Calculated properties

r2SCAN gives Ir4PdAl5 (P4/mmm) a plasma frequency of 4.51 eV, a rms Fermi velocity of 9.17 ×10⁵ m/s, a resistivity times mean free path of 23.5 ×10⁻¹⁶ Ω m², a lowest plasma frequency of 4.19 eV, a highest plasma frequency of 5.09 eV and a resistivity times mean free path along best axis of 19.4 ×10⁻¹⁶ Ω m².
r2SCAN gives SmNiSi3 (Cmmm) an energy of formation of -0.7 eV/atom.
r2SCAN predicts that Ba2NiAlN3 (Cmcm, no. 63) has a density of 5.20 g/cm³, an energy above competing phases of 138 meV/atom and a cohesive energy of 4.59 eV/atom.
PET-MAD-S 1.6+D3(BJ) (machine-learned potential) predicts that Mg2Cd2HgSeTe4 (Cm) (-1% biaxial strain in the (010) plane) has a lowest optical phonon at the zone centre (negative if imaginary) of 23.13 cm⁻¹.
r2SCAN gives La2Cu3Zn4Ga (P-4m2) a mean Bader charge (La) of 1.51 e, a mean Bader charge (Cu) of -0.54 e, a mean Bader charge (Zn) of -0.25 e and a mean Bader charge (Ga) of -0.39 e.
r2SCAN+U gives V3MoO6 (R3, no. 146) a mean Bader basin volume (V) of 7.9 Å³, a mean Bader basin volume (Mo) of 12.0 Å³ and a mean Bader basin volume (O) of 11.7 Å³.
r2SCAN gives NpPtSb (F-43m, no. 216) an energy above hull of 0.0 meV/atom, a cohesive energy of 5.27 eV/atom, a density of 12.29 g/cm³ and a formation energy with spin-orbit coupling of -1.023 eV/atom.
r2SCAN+rVV10 gives AgIn2Te3At (Cm, no. 8) a band centre from the valence band top (filled shells, Te 5s) of -11.18 eV, an electrons per atom (filled shells, Te 5p) of 4.4, a band centre from the valence band top (filled shells, Te 5p) of -2.57 eV, an electrons per atom (filled shells, At 6p) of 5.2 and a band centre from the valence band top (filled shells, At 6p) of -2.35 eV.
r2SCAN with spin–orbit coupling gives holes in Ag2CdGeTe3Se (Cm, no. 8) (remark: The undoped crystal's own electrons and holes change the coefficient by 10 μV/K or more up to 10¹⁸ per cm³ at 300 K, up to 10¹⁹ at 600 K and up to 10²⁰ at 900 K, and the second set's often at heavier doping and lower temperature too. Those values, of which some even have their sign reversed, hang on the gap, and on giving electrons and holes the same relaxation time. r2SCAN usually makes a gap too narrow. HSE06 gives these bands a gap of 0.50 eV) a highest power factor over relaxation time (with a coefficient of at least 100 microvolt per K, 300 K) of 4.8 ×10¹⁰ W/(m K² s).
r2SCAN with spin–orbit coupling predicts that holes in lithium tetrafluoroantimonate (P213, no. 198) (remark: The holes are so heavy that they may hop rather than move in bands, which the calculation assumes) has a Seebeck coefficient at 300 K (doping 1e+18 per cm³) of 810 μV/K, a Seebeck coefficient at 300 K (doping 1e+19 per cm³) of 612 μV/K, a Seebeck coefficient at 300 K (doping 1e+20 per cm³) of 413 μV/K and a Seebeck coefficient at 300 K (doping 1e+21 per cm³) of 211 μV/K.
r2SCAN predicts that hcp gadolinium has a plasma frequency of 3.04 eV, a rms Fermi velocity of 4.71 ×10⁵ m/s, a resistivity times mean free path of 25.4 ×10⁻¹⁶ Ω m², a lowest plasma frequency of 2.86 eV, a highest plasma frequency of 3.38 eV and a resistivity times mean free path along best axis of 21.2 ×10⁻¹⁶ Ω m².
r2SCAN gives Zr2AuGa2 (C2/m, no. 12) an electrons per atom (filled shells, Zr 4d) of 3.0, a band centre from the Fermi level (filled shells, Zr 4d) of -1.79 eV, an electrons per atom (filled shells, Au 5d) of 9.4, a band centre from the Fermi level (filled shells, Au 5d) of -5.48 eV, an electrons per atom (filled shells, Ga 4s) of 1.1 and a band centre from the Fermi level (filled shells, Ga 4s) of -6.91 eV.
r2SCAN gives Hf2Rh5As (Pbam, no. 55) a mean Bader charge (Hf) of 1.79 e, a mean Bader charge (Rh) of -0.69 e and a mean Bader charge (As) of -0.14 e.
LDA gives Ti3S2Se2Te2 (P3m1, no. 156) (remark: doubtful: it includes the strain energy of another functional's geometry) an energy of formation of -0.9 eV/atom.
HSE06 gives a neutral Mg vacancy (site 5 of 5) in CaMg14Hf (P4/mmm) (32-atom cell, from the pure elements) (remark: doubtful: it includes the strain energy of another functional's geometry) a defect formation energy of 1.0 eV.
r2SCAN+rVV10 shifted to the HSE06 gap predicts that C8H10N2O3 (Cc, no. 9) has a refractive index at long wavelengths of 1.77, an electronic permittivity of 3.12, a refractive index at 589 nm of 1.85, a birefringence at long wavelengths of 0.389, a birefringence at 589 nm of 0.515 and a Abbe number of 10.
SG4 predicts that RhSi2 (Fm-3m, no. 225) has a volume of 15 Å³/atom.
HSE06 with spin–orbit coupling predicts that electrons in LuPdAs (P-62m) has a Seebeck coefficient at 600 K (doping 1e+18 per cm³) of -1 μV/K, a Seebeck coefficient at 600 K (doping 1e+19 per cm³) of -2 μV/K, a Seebeck coefficient at 600 K (doping 1e+20 per cm³) of -9 μV/K and a Seebeck coefficient at 600 K (doping 1e+21 per cm³) of -44 μV/K.
r2SCAN shifted to the HSE06 gap predicts that Sr4PbO5 (I4, no. 79) has a refractive index at long wavelengths of 2.06, an electronic permittivity of 4.26, a refractive index at 589 nm of 2.14, a birefringence at long wavelengths of 0.017, a birefringence at 589 nm of 0.032 and a Abbe number of 18.
r2SCAN predicts that LAMOX (P1, no. 1) has an elastic constant (C45) of -1.8 GPa, an elastic constant (C46) of -3.6 GPa and an elastic constant (C56) of 5.0 GPa.
r2SCAN+U gives TlCrMo2O8 (Pnma, no. 62) a hole mass (along a) of 20 m_e.
r2SCAN predicts that Cu3Au2Zn3 (Pmmm, no. 47) has an interband ε2 (0.5 eV) of 58, an interband ε2 (0.75 eV) of 21, an interband ε2 (1 eV) of 8.1, an interband ε2 (1.25 eV) of 4.2, an interband ε2 (1.5 eV) of 2.6 and an interband ε2 (2 eV) of 3.8.
r2SCAN shifted to the HSE06 gap gives Ba2Nb2TeO10 (Pbca, no. 61) an onset of direct absorption at 1 per μm of 5.07 eV, a calculated onset above band gap of 0.12 eV, an onset of direct absorption at 10 per μm of 5.37 eV, a direct absorption at 589 nm of 0.00 per μm and an efficiency of an ideal solar cell 0.5 μm thick by direct absorption of 0.0 %.
HSE06 predicts that CaCu3Ti4O12 (Im-3) has a calculated least direct gap of 3.37 eV, a density of 5.09 g/cm³ and an energy above competing phases of 10 meV/atom. Experiment gives CaCu3Ti4O12 (Im-3) a smallest direct gap of 2.2 eV (powder, optical absorption at room temperature).